Simulation summary

1. chalcopyrite silver aluminum sulfide in I-42d: r²SCAN dE_g/dT at 300 K -0.50 meV/K, zero-point renormalisation (ZPR) of E$_{g}$ -156 meV, band gap renormalization at 300 K -245 meV, thermal shift of the energy gap on going from 0 to 300 K -89 meV, ⟨ε$_{∞}$⟩ 5.30
2. ScAl$_{7}$N$_{8}$ in Cm: r²SCAN dE_g/dT at 300 K -0.64 meV/K, zero-point renormalisation (ZPR) of E$_{g}$ -492 meV, band gap renormalization at 300 K -584 meV, thermal shift of the energy gap on going from 0 to 300 K -92 meV, ⟨ε$_{∞}$⟩ 4.50
3. InGe$_{2}$TaO$_{8}$ in I-4m2: r²SCAN slope of E$_{g}$(T) at 300 K from lattice expansion alone -0.09 meV/K, lattice expansion contribution to the zero-point renormalization of the band gap -60 meV, implicit (lattice dilation) shift of E$_{g}$ at 300 K from its static-lattice value -73 meV
4. 3R-molybdenum sulfide selenide in R3m: r²SCAN constant-volume temperature coefficient of the bandgap at 300 K -0.19 meV/K, fixed-lattice el-ph contribution to ΔE$_{g}$(ZPR) -36 meV, vibrational correction to the static bandgap at 300 K without lattice expansion -72 meV
5. Hf$_{2}$TiO$_{6}$ in P4$_{2}$/mnm: r²SCAN constant-volume temperature coefficient of the bandgap at 300 K -0.31 meV/K, fixed-lattice el-ph contribution to ΔE$_{g}$(ZPR) -586 meV, vibrational correction to the static bandgap at 300 K without lattice expansion -623 meV
6. NiBaO2 in Cmcm, orthorhombic: r²SCAN constant-volume temperature coefficient of the bandgap at 300 K -1.14 meV/K, fixed-lattice el-ph contribution to ΔE$_{g}$(ZPR) -362 meV, vibrational correction to the static bandgap at 300 K without lattice expansion -585 meV
7. ZnScRhO4 in Imma: r²SCAN constant-volume temperature coefficient of the bandgap at 300 K -0.36 meV/K, fixed-lattice el-ph contribution to ΔE$_{g}$(ZPR) -276 meV, vibrational correction to the static bandgap at 300 K without lattice expansion -324 meV
8. BiInSe$_{2}$ in R3m: r²SCAN constant-volume temperature coefficient of the bandgap at 300 K -0.21 meV/K, fixed-lattice el-ph contribution to ΔE$_{g}$(ZPR) -32 meV, vibrational correction to the static bandgap at 300 K without lattice expansion -83 meV
9. K2NiF4-type strontium orthotitanate: r²SCAN dE_g/dT at 300 K -0.27 meV/K, zero-point renormalisation (ZPR) of E$_{g}$ -450 meV, band gap renormalization at 300 K -477 meV, thermal shift of the energy gap on going from 0 to 300 K -27 meV, ⟨ε$_{∞}$⟩ 4.50 [experiment: electronic permittivity = 4.5 (powder, infrared reflectivity fit)]
10. Cd$_{2}$TeSe in I-42d: r²SCAN constant-volume temperature coefficient of the bandgap at 300 K -0.30 meV/K, fixed-lattice el-ph contribution to ΔE$_{g}$(ZPR) -41 meV, vibrational correction to the static bandgap at 300 K without lattice expansion -112 meV
11. delafossite copper gallium oxide in R-3m: r²SCAN slope of E$_{g}$(T) at 300 K from lattice expansion alone -0.08 meV/K, lattice expansion contribution to the zero-point renormalization of the band gap -42 meV, implicit (lattice dilation) shift of E$_{g}$ at 300 K from its static-lattice value -52 meV
12. BaSr$_{2}$PbF$_{8}$ in I4/mmm: r²SCAN dE_g/dT at 300 K -2.20 meV/K, zero-point renormalisation (ZPR) of E$_{g}$ -921 meV, band gap renormalization at 300 K -1285 meV, thermal shift of the energy gap on going from 0 to 300 K -364 meV, ⟨ε$_{∞}$⟩ 2.40